Simulation summary

CaZnO2 in Pnma, orthorhombic, neutral Ca monovacancy (V_Ca), 32-atom cell, from the pure elements; r2SCAN; formation energy 8.63 eV
a-O-Y (40 at.% Y, balance O), Bi at the Y position (Bi_Y), mean over sites; HSE06 (remark: this method missed its lab check; a learned potential made the glass); vertical level above valence band (charge 0 to +1) 0.29 eV; vertical level below conduction band (charge 0 to +1) 4.92 eV; vertical level above valence band (charge -1 to 0) 2.38 eV; vertical level below conduction band (charge -1 to 0) 2.81 eV
ZnCdS (31.25% Zn)–Ge heterointerface on Ge(110); HSE06 + SOC (remark: this method failed a lab check: barrier for electrons); electron barrier from the first layer into the second 0.318 eV
Sr2Ag3ZnAl4 in C222, In substituting for Ag (4-fold site), 1 in 9; r2SCAN; density of states within about 0.4 eV of the Fermi level 0.421 states/eV per atom
Sr4GeN4 in P21/c, monoclinic, at 300 K; r2SCAN; cubic forces at classical thermal displacements percent of harmonic 17; four phonon percent of heat carrying phonons scattering 7; tunnelling percent of conductivity 21
CaFe2O4-type magnesium aluminium oxide, N at the O position (N_O), site 4c at 0.3 0.25 0.83; r²SCAN with HSE06 band edges; emission width at 300 K (electron capture at charge 0) 0.87 eV
Ba2NiIrO6 in Fm-3m, cubic; r²SCAN+U and HSE06; highest polar longitudinal frequency 690 cm-1
CuIrAl4 in Pmmn, orthorhombic, 2 + 2 superlattice; MS2; calculated band gap 0.00 eV
Ta3W in R-3m, rhombohedral; r2SCAN; unscreened plasma energy of free electrons 8.01 eV; least unscreened plasma energy over polarisations 7.85 eV; lowest plasmon 23.52 eV; sunlight absorbed by an opaque piece 34 %; daylight through a 10 nm film 28 %; width of hyperbolic range 0.00 eV
ZrPdGa2 in Pnma; r2SCAN; field gradient Vzz (Zr) -1.82 ×10²¹ V/m²; field gradient's asymmetry (Zr) 0.56; quadrupole coupling size (Zr) 7.75 MHz; highest NQR line (Zr) 2.21 MHz; field gradient Vzz (Pd) -2.36 ×10²¹ V/m²; field gradient's asymmetry (Pd) 0.69
ZrRhZnAl in F-43m, cubic; r2SCAN; sunlight absorbed by an opaque piece 46 %; daylight through a 10 nm film 25 %; mean interband ε2 from 800 to 2500 nm 21
Ag7Al3 in Pm; r2SCAN; absorption of a small sphere in water (400 to 700 nm) 17 μm²/μm³; absorption of a small sphere in water (700 to 1350 nm) 2.5 μm²/μm³
10H-SiC in P3m1, +1% uniaxial strain along [0001], other dimensions held; PBEsol; lowest optical phonon at the zone centre (negative if imaginary) 89.08 cm⁻¹; mean electronic relative permittivity 7.218; long-wavelength refractive index (mean over directions) 2.687; birefringence (extraordinary less ordinary index) 0.065 [measured: unstrained SiC (6-layer polytype, P63mc): size of the birefringence 0.043 (at 589 nm, Thibault's sodium-light value); unstrained SiC (moissanite, P63mc): refractive index 2.69 (single crystal); unstrained SiC (phase not stated): electronic permittivity 6.6]
Ba2SrO3 in Immm, orthorhombic, (001) surface; r2SCAN; surface energy 0.46 J/m2
Zr2IrAl8 in P4/mmm, tetragonal; r2SCAN; states at Fermi level with spin-orbit coupling 0.33 per eV per atom; cohesive energy with spin-orbit coupling 4.83 eV/atom
Co3NiAs12 in R-3, rhombohedral; r2SCAN; log moment slope with log volume 9.01; hydrostatic bulk modulus 117 GPa